Computed values

Ba2Cu2In (Immm, No. 71) by PBEsol+D3(BJ) => density of states N(E) averaged over approximately EF ± 0.2 eV 0.652 states/eV per atom
ScCo2Sn (Fm-3m) by OFR2 => density of states N(E) averaged over approximately EF ± 0.2 eV 0.361 states/eV per atom, mean Fermi velocity ⟨vF⟩ 4.482 10⁵ m/s, electron spin polarization in an energy window around EF 71.47 %, maximum site-projected spin moment 0.715 Bohr magnetons; vs experiment: ordered moment 0.55 μB (for Co, magnetization at 5 K)
FePt2Ni3 (Pmmm, No. 47), at a pressure of 4 GPa by TM => density of states N(E) averaged over approximately EF ± 0.2 eV 0.980 states/eV per atom, electron spin polarization in an energy window around EF -52.50 %, maximum site-projected spin moment 2.920 Bohr magnetons
ZrPt2S2Te4 (P3m1, No. 156), at a pressure of 1.5 GPa by optB88-vdW => density of states N(E) averaged over approximately EF ± 0.2 eV 0.478 states/eV per atom
MoCu3 (Pmmn, No. 59), at the lattice parameters of MoNi3 by PBEsol => density of states N(E) averaged over approximately EF ± 0.2 eV 0.839 states/eV per atom
Ta2MoCo (P4/mmm) by PBEsol => density of states N(E) averaged over approximately EF ± 0.2 eV 0.785 states/eV per atom, mean Fermi velocity ⟨vF⟩ 3.373 10⁵ m/s
(100) V5Ir surface (Cmmm, No. 65), slab thickness = 8.5 Å by r2SCAN+rVV10 => density of states N(E) averaged over approximately EF ± 0.2 eV 0.901 states/eV per atom
ordered TiGa0.5Al1.5 (Cmmm, No. 65) by TPSS => density of states N(E) averaged over approximately EF ± 0.2 eV 0.429 states/eV per atom